Calculated properties

Compound & Symmetry & System & Functional & Result & experiment \\
\hline
rocksalt SZr & Fm-3m & - & DFT (r2SCAN) & density 5.74 g/cm³; energy above competing phases 298 meV/atom; cohesive energy 5.88 eV/atom; states at Fermi level 0.66 per eV per atom & - \\
Au & Fm-3m & - & DFT (PBEsol) & resistivity at 300 K 2.4 μΩ cm & resistivity 2.3 μΩ cm (bonding wire) \\
MgSc2S4 & P-3m1 & temperature: 300 & Boltzmann equation in r2SCAN & mean lattice thermal conductivity at 300 K by the Boltzmann equation in r2SCAN 7.60 W/(m K); lattice thermal conductivity in r2SCAN at 300 K in the worst direction 5.79 W/(m K); ratio of the lattice thermal conductivity in r2SCAN at 300 K in the best direction to that in the worst 1.5; mean width of the phonons, as a share of their frequency, in r2SCAN at 300 K 1.3 %; share of the lattice thermal conductivity that is tunnelling between modes at 300 K by the Boltzmann equation in r2SCAN 5 % & - \\
Al$_3$Cu$_3$Si$_2$Ta$_4$ & Pm & - & DFT (PBE) & density 10.15 g/cm³; cohesive energy 5.58 eV/atom; states at Fermi level 0.18 per eV per atom & - \\
MgO$_4$Zn$_3$ & Pm & N$_{O}$ (site 4 of 8), dopant: N, 6.25% & DFT (PBE) & lattice constant a 5.664 Å; lattice constant b 3.288 Å; lattice constant c 10.59 Å; mean distance from the doped site to its 4 nearest neighbours 1.963 Å; change in volume per atom -0.119 % & - \\
Hf$_2$LiN$_3$ & Immm & - & DFT (PBE) & volume 15.0 Å³ per atom & - \\
LaMnH9 & P-6m2 & - & DFT (PBEsol) & formation energy -0.28 eV per atom & - \\
CoLiTe$_2$ & R-3m & - & DFT (PBEsol) & density 6.473 g/cm³; mean distance to the nearest neighbour 2.654 Å; lattice constant a 3.778 Å; lattice constant c 19.99 Å; mean distance from the Te site to its 6 nearest neighbours 2.758 Å & - \\
Cs3BiO3 & P213 & - & r2SCAN+rVV10 & formation energy -1.55 eV per atom & - \\
CaIrO$_3$ & Cmcm & - & DFT (r2SCAN) & spin polarisation of a current along its best direction 0.0 %; largest altermagnetic splitting 0.00 eV; mean altermagnetic splitting 0.000 eV; lead of the best altermagnetic order over the best other -28.2 meV per magnetic atom & - \\
B2 MnZn & Pm-3m & double counting: fixed, kelvin: 600 & PBEsol+DMFT at 600 K with a fixed double counting, paramagnetic & paramagnet's gap by DMFT 0.0 eV; paramagnet's largest lasting local moment along one axis by DMFT 3.2 μB; largest instantaneous local moment along one axis by DMFT 3.39 μB & - \\
Ga$_2$In$_6$O$_8$Pt & Fm-3m & - & r2SCAN+rVV10 & net magnetic moment 0.00 μB per atom & - \\
F$_6$HfMg & R-3 & - & DFT (r2SCAN) & theoretical band gap 8.51 eV & - \\
PbSe$_2$Zn & P-4m2 & - & GW (G0W0 from PBE) & theoretical band gap 0.99 eV & - \\
BaOs$_4$P$_{12}$ & Im-3 & - & DFT (PBE) & net magnetic moment 0.00 μB per atom & - \\
wurtzite CdTe & P6$_3$mc & - & DFT (PBE) & hole mass (harmonic mean over directions) 0.164 m_e & CdTe (F-43m): hole mass 0.72 mₑ (of the heavy hole) \\
B$_2$Nb$_4$SSn & P-6m2 & - & PET-OMat, quasi-harmonic to first order (on a structure that the potential relaxed and DFT didn't) & mean linear thermal expansion at 300 K by a learned potential 6.4 10⁻⁶/K; mean linear thermal expansion from 300 to 1000 K by a learned potential 7.1 10⁻⁶/K; mean Grüneisen parameter at 300 K by a learned potential 1.38; thermal expansion along a at 300 K by a learned potential 6.0 10⁻⁶/K; thermal expansion along b at 300 K by a learned potential 6.0 10⁻⁶/K; thermal expansion along c at 300 K by a learned potential 7.4 10⁻⁶/K & - \\
AcCsO$_4$Sn & I4mm & - & r2SCANh & theoretical least direct gap 4.25 eV; density 7.79 g/cm³; energy above competing phases 119 meV/atom & - \\
Ba$_2$BiS$_4$Tl & P2/c & - & r2SCAN+rVV10, averaged at 300 K & mean hole mass 0.51 mₑ & - \\
3R-Cl$_2$Zr & - & - & r2SCAN+D4 & density 4.10 g/cm³; energy above competing phases -90 meV/atom & - \\
As$_2$Ca$_2$CuSbZn$_2$ & P6$_3$/mmc & - & hybrid DFT (HSE06) & net magnetic moment 0.00 μB per atom & - \\
Ti3MoAl2N2 & P3m1 & - & DFT (PBEsol) & resistivity at 300 K 24.3 μΩ cm & - \\
As$_2$OSi$_2$ & Cmc2$_1$ & - & PET-MAD-S 1.6 (machine-learned potential) & lowest optical phonon at the zone centre (negative if imaginary) 74.89 cm⁻¹; mean lattice thermal conductivity at 300 K 19.06 W/(m K); mean lattice thermal conductivity at 300 K with a single isotope of each element 19.13 W/(m K) & - \\
F$_4$LiSb & P2$_1$ & - & DFT (PBEsol) & formation energy -2.52 eV per atom & - \\